Calculated properties

compound & space group & case & functional & remark & result & experimental value \\
\hline
corundum (aluminum oxide) & - & zinc–magnesium complex (Zn_Al–Mg_Al) & r²SCAN & - & (+1/0) charge transition level above the VBM -0.09 eV; (0/-1) charge transition level above the VBM 0.57 eV; (-1/-2) charge transition level above the VBM 1.31 eV & - \\
Bi2FeO6 & C2/c & - & HSE & - & calculated smallest valence-to-conduction band separation at the same k-point 2.01 eV & - \\
ZrCo4Zn8 & No. 139 & - & r²SCAN & - & interband part of Im ε(ω) at a photon energy of 0.5 eV 70; interband part of Im ε(ω) at a photon energy of 0.75 eV 50; interband part of Im ε(ω) at a photon energy of 1 eV 39; interband part of Im ε(ω) at a photon energy of 1.25 eV 28; interband part of Im ε(ω) at a photon energy of 1.5 eV 24; interband part of Im ε(ω) at a photon energy of 2 eV 19 & - \\
cubic perovskite strontium germanate & - & - & r²SCAN & - & modulus of rigidity (G) 136 GPa; E-modulus 331 GPa; ν 0.21; crystal density 6.29 g/cm^3; K 193 GPa; elastic anisotropy (universal index) 0.25 & bulk modulus 203 GPa (powder, synchrotron X-ray diffraction at 22-55 GPa); SrGeO3 (triclinic, P-1): density 4.47 g/cm³ (direct density measurement) \\
Rb2HgO2 & I4/mmm & (110) surface, ending in Rb2HgO2 over Rb2HgO2 & r²SCAN & - & position of filled surface states above the valence band edge 0.17 eV; mean tensile surface stress (τ11 + τ22)/2 0.4 N/m & - \\
KScSeS & R3m & at 300 K & r²SCAN & - & lattice component of thermal conductivity (κl) 4.5 W m-1 K-1; κ_lat without phonon-isotope scattering 4.5 W m-1 K-1; κL at 100 nm grain size 3.5 W m-1 K-1; phonon thermal diffusivity 2.8 mm²/s; constant-volume volumetric heat capacity ρc_v 1.59 MJ/(m³ K); Cv-weighted anharmonic phonon linewidth as % of frequency 1.6 & - \\
aluminum molybdate (Al2Mo3O12) & No. 167 & spin-restricted & r²SCAN & - & cell volume per atom 16.1 A^3/atom & - \\
YRuGa & No. 189 & - & HISS & - & density of states within about 0.2 eV of the Fermi energy 0.439 states/eV per atom & - \\
C14H26N4O8S & P1 & - & r2SCAN + spin-orbit coupling & - & spin-orbit-induced spin splitting in the valence band 0.00 meV; conduction-band spin splitting 0.00 meV & - \\
silver(I) telluride (Ag2Te) & No. 19 & - & r²SCAN & - & D(EF) with spin-orbit interaction 0.009 per eV per atom & - \\
AgCuAl2Te4 & No. 121 & - & r²SCAN & without LO-TO splitting & maximum zone-center phonon frequency (no LO-TO splitting) 339 cm⁻¹ & - \\
CuAsSe2 & Pna21 & - & r²SCAN & - & distance between the nearest arsenic and selenium atoms 2.36 Å; distance between the nearest copper and selenium atoms 2.37 Å & - \\
MgTi4Ru5 & No. 123 & - & r²SCAN & - & lightness in the CIE L*a*b* color space 81; CIE 1976 a* coordinate -1; CIELAB b* (+ yellow, − blue) -2; C*ab 2 & - \\
lead sesquioxide (Pb2O3) & No. 14 & hole trapped by its own lattice distortion & r²SCAN & - & trapping energy E_trap 0.25 eV; Et − Ev 0.72 eV; energy cost of the lattice distortion 0.47 eV & - \\
Lu2SiO5 & P21/c & P on Si's site & r2SCAN with HSE06 band edges & - & (+1/-1) charge transition level above the VBM 4.97 eV; (+1/-1) charge transition level below the CBM 1.38 eV & - \\
Sr6BiAl(BO3)6 & No. 148 & conduction electrons & r2SCAN + spin-orbit coupling & The electrons are so heavy that they may hop rather than move in bands, which the calculation assumes & maximum power factor divided by relaxation time at 300 K 2.6 ×10¹⁰ W/(m K² s); maximum power factor divided by relaxation time at 600 K 1.5 ×10¹⁰ W/(m K² s); maximum power factor divided by relaxation time at 900 K 1.1 ×10¹⁰ W/(m K² s) & - \\